Computed values

DFT (r2SCAN) gives Sc<sub>3</sub>NiSi<sub>3</sub> (Pnma) a states at the Fermi level of 0.51 per eV per atom. hybrid DFT (HSE06) gives the (01-12) surface of MnCN2 (R-3m) (ending in N over MnC, from the bulk band edges) a surface ionization energy of 5.27 eV. r²SCAN with spin–orbit coupling predicts that CrIrI6 (C2) has a spin magnetisation of 0.13 T. r²SCAN+rVV10 gives LaSnBi (Cmcm) a field gradient Vzz (Bi) of -82.5 ×10²¹ V/m², a field gradient's asymmetry (Bi) of 0.11, a quadrupole coupling size (Bi) of 842 MHz and a highest NQR line (Bi) of 140 MHz. r²SCAN+D4 predicts that PuBr<sub>2</sub>Cl<sub>2</sub> (Cmmm) (remark: the magnetic order is undecided) has a largest atomic moment of 3.91 μB, a magnetisation of 0.29 T and a lead of parallel spins over the best other order of 0.0 meV per magnetic atom. r²SCAN+rVV10 gives Na3PaSn2Se6 (C2/m) a theoretical least direct gap of 1.07 eV and a theoretical band gap with spin-orbit coupling of 0.87 eV. SCAN predicts that Ni3In (I4/mmm) (remark: doubtful: it includes the strain energy of another functional's geometry) has a formation energy of 0.00 eV per atom. Measurements on Ni3In (P63/mmc) find a formation enthalpy of -47.1 kJ/mol (at 298 K). DFT (r2SCAN) gives Co<sub>2</sub>AlGe<sub>2</sub> (P3m1) a volume of 13.1 Å³ per atom. r²SCAN+D3 gives eta-TiNi<sub>3</sub> a volume of 11.2 Å³ per atom. Experiment gives it a volume of 11.67 Å³/atom (diffraction). PBEsol+DMFT predicts that the neutral V<sub>Sb</sub> defect in skutterudite BaFe<sub>4</sub>Sb<sub>12</sub> (34-atom supercell) has a largest lasting moment of a d shell in the paramagnet of 1.517 μB and a largest instantaneous moment of a d shell of 2.108 μB. DFT (r2SCAN) predicts that Ca<sub>3</sub>Ga<sub>2</sub>Al<sub>4</sub> (C2/m) has a shear modulus of 38.4 GPa, a Young's modulus of 91.9 GPa, a Poisson ratio of 0.20, a density of 2.99 g/cm³, a hydrostatic bulk modulus of 46.8 GPa and a universal anisotropy index of 0.83. DFT (r2SCAN) predicts that PdPtF<sub>5</sub> (C2/c) has a states at Fermi level with spin-orbit coupling of 0.13 per eV per atom. r²SCAN+rVV10 gives the 237Np Mössbauer effect in GdNpCl<sub>6</sub> (C2) an isomer shift against NpAl2 (Np) of 29 mm/s. PET-MAD-S 1.6 (machine-learned potential) gives Ti<sub>2</sub>CN (P3m1) a volume of 9.9 Å³ per atom. DFT (r2SCAN) gives Cu<sub>2</sub>HgSiTe<sub>2</sub>S<sub>2</sub> (C2) an elastic constant (C11) of 99.9 GPa, an elastic constant (C12) of 52.6 GPa, an elastic constant (C13) of 40.6 GPa, an elastic constant (C22) of 87.4 GPa, an elastic constant (C23) of 52.7 GPa and an elastic constant (C33) of 92.5 GPa. DFT (r2SCAN) predicts that Ca<sub>2</sub>Rh<sub>4</sub>AlSi<sub>3</sub> (P-4m2) has a states at the Fermi level of 0.42 per eV per atom. DFT (r2SCAN) predicts that ScZrPd<sub>2</sub>Sn<sub>2</sub> (R3m) has a nearest neighbours (Zr–Pd) of 2.74 Å, a nearest neighbours (Pd–Sn) of 2.75 Å and a nearest neighbours (Sc–Pd) of 2.76 Å. DFT (r2SCAN) gives Rb<sub>2</sub>BiSbO<sub>4</sub> (C2) a quadrupole coupling size (Sb) of 538 MHz and a highest NQR line (Sb) of 152 MHz. DFT (r2SCAN) predicts that a (0001) slab of Ba<sub>3</sub>RhC<sub>3</sub>N<sub>3</sub> (P6<sub>3</sub>/m) (8.6 Å thick) has a mean distance to the nearest neighbour of 1.758 Å, a distance between the film's outermost nuclei of 5.836 Å and a shortest distance between two atoms of 1.223 Å. DFT (r2SCAN) predicts that Zr<sub>6</sub>GaBi<sub>2</sub> (P-62m) has a unscreened plasma energy of free electrons of 1.85 eV, a least unscreened plasma energy over polarisations of 1.31 eV, a lowest plasmon of 16.34 eV, a plasmonic quality −ε1/ε2 at 633 nm of 0.07, a sunlight absorbed by an opaque piece of 47 % and a daylight through a 10 nm film of 31 %. PET-OMat-S (machine-learned potential) predicts that MnRhPtAl (F-43m) has a lowest optical phonon at the zone centre (negative if imaginary) of 135.3 cm⁻¹. hybrid DFT (HSE06) predicts that AST-type silicon(IV) oxide (Fm-3m) has a theoretical band gap of 7.28 eV. Measurements on SiO2 (α-quartz, P3121) find a band gap of 8.9 eV. DFT (r2SCAN) gives Ca3Au4Zn2 (C2/m) a states at Fermi level with spin-orbit coupling of 0.45 per eV per atom. DFT (r2SCAN) predicts that Sr<sub>2</sub>InAlO<sub>5</sub> (Cmc2<sub>1</sub>) has an energy above hull of 66 meV/atom, a cohesive energy of 5.41 eV/atom and a density of 5.31 g/cm³.